First-principles data

GeSc2Te4 in R-3m
functional: LDA
volume: 28 Å³/atom

β-zinc pyrovanadate
functional: r2SCAN
volume: 12 Å³/atom
lab value: volume 12.71 Å³/atom (diffraction)

LaYMn2As2Te2 in Pmm2
functional: r2SCAN+rVV10
volume: 26 Å³/atom

Sc5HfAg4 in P4/mmm
functional: PBEsol
volume: 20 Å³/atom

BaZn2Al2N4 in P4/m
functional: r2SCAN
volume: 13 Å³/atom

Sr2AuP in P21/m
functional: r2SCAN+rVV10
volume: 27 Å³/atom

BiCoRhO6 in P312
functional: r2SCAN+U
volume: 11 Å³/atom

InHCl in I4/mmm, at 6 GPa
functional: PBEsol
remark: doubtful: two programs disagree under PBEsol
volume: 18 Å³/atom

Ba2CuAs2 in Cmc2_1
functional: r2SCAN
volume: 32 Å³/atom

RbBiO3 in R-3
functional: r2SCAN
volume: 18 Å³/atom

KMnBi in P4/nmm
functional: r2SCAN+rVV10
volume: 31 Å³/atom

Cs5AgCl4 in I4/mmm, +0.8% uniaxial strain along [001]
functional: PET-MAD-S 1.6 (machine-learned potential)
volume: 45 Å³/atom

RhPt in R-3m
functional: r2SCAN
volume: 15 Å³/atom

Heusler MnNi2Sb in Fm-3m
functional: PET-OMat-S (machine-learned potential)
volume: 14 Å³/atom
lab value: volume 13.50 Å³/atom (diffraction)

C20H22N2NiO10S2 in P-1
functional: r2SCAN+rVV10
volume: 10 Å³/atom

V9Se8 in P1
functional: r2SCAN
volume: 19 Å³/atom

PdPbF6 in R-3, (0001)-plane biaxial strain: +1%
functional: PET-MAD-S 1.6+D3(BJ) (machine-learned potential)
volume: 15 Å³/atom

chalcopyrite CuBS2, +4.5% [001] uniaxial strain
functional: PBEsol+D3
volume: 14 Å³/atom

La2Sc4As2S in Cm, (001)-plane biaxial strain: -1.6%
functional: HSE06
volume: 24 Å³/atom

La4Rh2Cu3Au in Cm
functional: PET-MAD-S 1.6 (machine-learned potential)
volume: 22 Å³/atom

Rb3Ce2ThTe6 in C2/m
functional: r2SCAN+rVV10
volume: 39 Å³/atom

K2ZnSe2 in Ibam
functional: r2SCAN+rVV10
volume: 29 Å³/atom

ThCr2Si2-type BaPd2As2 in I4/mmm, at 4.5 GPa
functional: OFR2
volume: 20 Å³/atom

Bi6GaNb3O18 in P1
functional: r2SCAN
volume: 14 Å³/atom